Simulation summary

Within WC, tetragonal GaAl<sub>2</sub>N<sub>3</sub> (space group I4/mmm) (under 10 GPa pressure) is found to have a computed lowest direct band-gap energy E<sub>dir</sub> of 3.795 eV. In experiments on GaAl2N3 (alloy, P63mc), the band gap is 4.87 eV (film, optical transmittance and reflectance).

A 2D slab of orthorhombic ZrSnS<sub>3</sub>Se (space group Pmn2<sub>1</sub>) (3-layer-thick film) was studied in HSE06+D3, where its computed lowest direct band-gap energy E<sub>dir</sub> equals 1.546 eV.

Within HSE06+D3(BJ), AgAuS2 (space group C2/m) (+0.75% biaxial strain in the (010) plane) (remark: doubtful) is found to have a computed lowest direct band-gap energy E<sub>dir</sub> of 1.609 eV.

Within DD-r2SCANH, tetragonal LaBiO<sub>4</sub> (space group I4<sub>1</sub>/a) (in the unit cell of LaSbO<sub>4</sub>) is found to have a computed lowest direct band-gap energy E<sub>dir</sub> of 3.483 eV.

Within HSE06, BaGaAlTe4 (space group P4/nbm) is found to have a computed lowest direct band-gap energy E<sub>dir</sub> of 1.791 eV.

tetragonal LiBaScAs<sub>2</sub> (space group I-4m2) was studied in r2SCAN0, where its computed lowest direct band-gap energy E<sub>dir</sub> equals 2.425 eV.

rhombohedral ordered In<sub>0.5</sub>Al<sub>2.5</sub>N<sub>2</sub>As (space group R3) ((0001) biaxial strain, ε = +2.4%) was studied in HSE06, where its computed lowest direct band-gap energy E<sub>dir</sub> equals 2.272 eV.

A (010)-oriented surface of monoclinic Ge<sub>6</sub>SiC (space group Cm) (3.8 Å slab) was studied in HISS, where its computed lowest direct band-gap energy E<sub>dir</sub> equals 1.401 eV.